Computed values

Within r2SCAN meta-GGA, W₃Mo₃Ni₂ (P4mm, tetragonal) (applied [001]–[110] shear of +4.5%) is found to have a calculated band gap of 0.00 eV. Within r2SCAN meta-GGA, Ba2Pt4GeSb3 (P-4m2) is found to have a calculated band gap of 0.00 eV. Within HSE06 hybrid DFT, AgTa₃O₈ (P2₁/c, monoclinic) is found to have a calculated band gap of 3.78 eV. Pt₈NiPd (P4/m, tetragonal) (biaxially strained by -0.8% in the (001) plane) was studied in GGA-PBEsol, where its calculated band gap equals 0.00 eV. Within r2SCANh, CsGaGeSeS₃ (P1, triclinic) is found to have a calculated band gap of 2.57 eV. (NH₃OH)₃PO₄ (R3c, rhombohedral) was studied in HSE06 hybrid DFT, where its calculated band gap equals 7.16 eV. Within HSE06 hybrid DFT, Tl₃Tm₂SbS₆ (C2/m, monoclinic) (remark: 4f levels left out) is found to have a calculated band gap of 1.37 eV. As measured, Y2O3 (Ia-3) has a band gap of 5.7 eV. Within HSE06 hybrid DFT, Y₂O₃ (P2₁/m, monoclinic) is found to have a calculated band gap of 4.34 eV. MgRuRhSb (F-43m) was studied in HSE06 hybrid DFT, where its calculated band gap equals 0.00 eV. Na₂LiHgF₆ (P1, triclinic) was studied in HSE06 hybrid DFT, where its calculated band gap equals 1.55 eV. Experimentally, YZnAsO (P4/nmm) has a band gap of 1.9 eV (optical). YZnAsO (P4/nmm, tetragonal) was studied in r2SCAN meta-GGA, where its calculated band gap equals 1.61 eV. Within DFT-LDA, PtNiCu₂ (Pmm2, orthorhombic) is found to have a calculated band gap of 0.00 eV. BiCu₂AlS₄ (I4̄2m, tetragonal) was studied in r2SCAN meta-GGA, where its calculated band gap equals 0.71 eV. Experimentally, AgInSe2 (I-42d) has a band gap of 1.2 eV (powder, optical band gap). AgInSe₂ (Pm, monoclinic) (Pm ordered phase, 67% dissimilar pairs) was studied in HSE06 hybrid DFT, where its calculated band gap equals 0.73 eV. Within r2SCAN+SOC, C15 TaCr₂ (biaxially strained by +0.75% in the (111) plane) is found to have a calculated band gap of 0.00 eV. Within PBEsol+DMFT, NiIr2Se4 (C2/m) (-1.6% uniaxial strain along [001]) is found to have a calculated band gap of 0.00 eV. Within HSE06 hybrid DFT, MgLaLuSiO6 (R3) is found to have a calculated band gap of 6.80 eV. Nb₂Sn₃S₁₀ (C2/m, monoclinic) (applied [010]–[100] shear of +3%) was studied in optB88-vdW (remark: doubtful: the cells may differ in a second way, such as a distortion that only some of them made, so their differences needn't come from the stated change), where its calculated band gap equals 0.44 eV. CsBe₂NpCl₈ (R3̄, rhombohedral) was studied in HSE06 hybrid DFT, where its calculated band gap equals 3.88 eV. TaWCN (P-6m2) was studied in HSE06 hybrid DFT, where its calculated band gap equals 0.00 eV. Within r2SCAN+D3(BJ), CH₈N₄O₄Te (P1̄, triclinic) (biaxially strained by +1% in the (100) plane) is found to have a calculated band gap of 3.32 eV. Within r2SCAN meta-GGA, Mn8Ga2Al7Sn (P4/nmm) is found to have a calculated band gap of 0.00 eV. Rb₃U₂Ge₂O₁₁ (P2₁/c, monoclinic) was studied in HSE06 hybrid DFT, where its calculated band gap equals 3.14 eV. Within HSE06 hybrid DFT, the KCaBrI₂(010) surface (P2₁/m, monoclinic) (4.6 Å thick) is found to have a calculated band gap of 5.21 eV.